First-principles data

* LaRh2Ga (R-3m, #166): r2SCAN La 5d contribution to N(EF) in states per eV per La atom 0.44, La 4f contribution to N(EF) in states per eV per La atom 0.039, Rh 4d contribution to N(EF) in states per eV per Rh atom 0.34, Ga 4s contribution to N(EF) in states per eV per Ga atom 0.038, Ga 4p contribution to N(EF) in states per eV per Ga atom 0.32
* La2MgGeO6 (R-3, #148): r2SCAN formation energy per atom -3.12 eV per atom
* MgRuO4 (P2_1/c, #14), 300 K: r2SCAN cutoff frequency for 50% of the phonon heat transport 91 1/cm, cutoff frequency for 90% of the phonon heat transport 238 1/cm
* OsZr/amorphous hafnium silicate stack: r2SCAN with HSE06 band edges (remark: a learned potential made the glass; doubtful) ΦBp 4.896 eV
* AlNbO4 (Pnc2, #30): HSE06 longest Al–neighbour distance in the first coordination sphere 1.999 Å
* Sr3Ca7Ag4 (C2/m): r2SCAN formation energy per atom -0.15 eV per atom
* CuSbOTe (Pbcm), 121Sb Mössbauer spectrum: r2SCAN mean IS (vs. InSb) -6.04 mm/s
* LaSe2 (P21/c), (001) surface, 4.2 Å film: HSE06 computed energy gap 3.07 eV [observed: LaSe2 (P21/c): band gap = 1.06 eV (film, optical transmission)]
* Eu3Fe5O12 (Ia-3d): B3LYP isotropic shear modulus 74.7 GPa, orientation-averaged Young's modulus 192 GPa, orientation-averaged Poisson's ratio 0.286, stiffness matrix element C11 252 GPa, stiffness matrix element C12 98.6 GPa, stiffness matrix element C13 98.6 GPa [observed: shear modulus = 74.5 GPa (garnet, 298 K, Hill average of single-crystal stiffnesses), Young's modulus = 192.6 GPa (garnet, 298 K, Hill average of single-crystal stiffnesses), Poisson's ratio = 0.293 (garnet, 298 K, Hill average of single-crystal stiffnesses), C11 = 251 GPa (garnet), C12 = 107 GPa (garnet)]
* ordered Ge0.25Si0.75C (P-4m2, #115), +3% uniaxial strain parallel to [001]: PBEsol frequency of the lowest Γ-point optical mode (negative values denote imaginary frequencies) 201.3 1/cm, average high-frequency dielectric constant 7.365, n∞ (orientational average) 2.714
* Na4UO2(CO3)3 (Cc): r2SCAN C46 0.4 GPa
* K2AuOH (P2_1/m, #11): r2SCAN r2SCAN gap without SOC 2.54 eV
* Y3BiTa2O12 (P2/c, #13): PBEsol D_calc 7.67 g/cm^3, decomposition energy ΔEd (compound minus competing phases) 5 meV per atom
* Ba5Ga2Sn (I4/mcm, #140): r2SCAN ρλ along the worst axis 176 ×10⁻¹⁶ Ω m², current spin polarisation P 39 %
* bismuth tantalate (100) (Pnna)/lithium phosphate (100) (Pnma) interface: r2SCAN+rVV10 work of separation W_sep 0.75 J/m², d_min (film–substrate) 1.84 Å, interface dipole (ID) 0.62 eV
* Mg3Si2, (100) film, about 8 Å thick, with Li for the outermost Mg: HSE06 computed energy gap 0.00 eV
* CaGa2 (P6_3/mmc, #194): r2SCAN+rVV10 net magnetic moment μ 0.00 μB/atom
* HfS2 (Fd-3m, #227): r2SCAN mean vibrational wavenumber of the Hf sublattice 110 1/cm, mean vibrational wavenumber of the S sublattice 259 1/cm
* amorphous Mg17.4Al13.7Si10.4O58.6: a learned potential mass density ρm 2.754 g/cm^3, atomic density (N) 82.123 atoms/nm³, mean cation coordination number 4.413
* KLi2SbS4 (I-42m, #121): HSE06 computed direct gap Eg^dir 3.29 eV, computed electronic band gap Eg with SOC included 3.29 eV, computed minimum vertical band gap in the presence of SOC 3.29 eV
* La11V4O26 (P-1): r2SCAN+U bulk modulus B 92.4 GPa
* TlY(CO3)2 (C2/c, #15): r2SCAN Tl 6s orbital occupancy per atom 1.9, occupied Tl 6s band center relative to the valence band maximum -2.37 eV, Tl 6p orbital occupancy per atom 0.5, occupied Tl 6p band center relative to the valence band maximum -3.40 eV, Y 4d orbital occupancy per atom 1.1, occupied Y 4d band center relative to the valence band maximum -4.16 eV
* Hf4AgZnN2 (P-6m2, #187): MS-PBEl cell volume per atom 15.7 Å3/atom
* BaB2Se4 (Cccm, #66), B-on-Se antisite defect, crystallographic site 8l, frac. coords. 0.25 0.89 0, growth regime where the defect forms most easily: r2SCAN+rVV10 with HSE06 band edges (remark: further charges may be stable) energy of defect formation with the Fermi level at the gap centre 3.39 eV
* Pt5Cu2Au (Pbam, #55): r2SCAN R at λ = 450 nm 68 %, R at λ = 550 nm 71 %, R at λ = 633 nm 71 %, R at λ = 650 nm 72 %
* SrGaB2S3O3 (P1, #1): rVV10 (remark: doubtful: it includes the strain energy of another functional's geometry) energy of mixing ΔE_mix (reference states: SrGaB2O6 and SrGaB2S6, both in space group R-3) -38.70 meV per atom
* SnSeS (P-4m2, #115): r2SCAN+D3(BJ) modulus of rigidity (Hill average) 13.74 GPa, E_VRH 35.42 GPa, stiffness matrix element C11 97.43 GPa, stiffness matrix element C12 4.56 GPa, stiffness matrix element C13 16.44 GPa
* Ta2O5 (Cm, #8), N replacing O, position 2a, x/a = 0.32, y/b = 0, z/c = 0.16: HSE06 (remark: further charges may be stable) E(+3/+1) - E_VBM 1.85 eV, E_CBM - E(+3/+1) 2.79 eV, E(+1/-1) - E_VBM 2.11 eV, E_CBM - E(+1/-1) 2.53 eV
* Zr2Ti2Co (C2/m): r2SCAN R at λ = 450 nm 54 %, R at λ = 550 nm 56 %, R at λ = 633 nm 59 %, R at λ = 650 nm 59 %
* SrSn4Se6 (P1): r2SCAN+rVV10 closest Sn–Se contact distance 2.48 Å, closest Sr–Se contact distance 3.10 Å
* SrAl4O7 (C2/c), at 600 K: r2SCAN heat-carrier mean free path (median) 19 nm, median velocity of the phonons responsible for heat conduction 3.4 km s⁻¹, τ_median of heat-conducting phonons 4.9 ps
* Ca6RhGa2 (P-62m, #189): r2SCAN computed energy gap 0.00 eV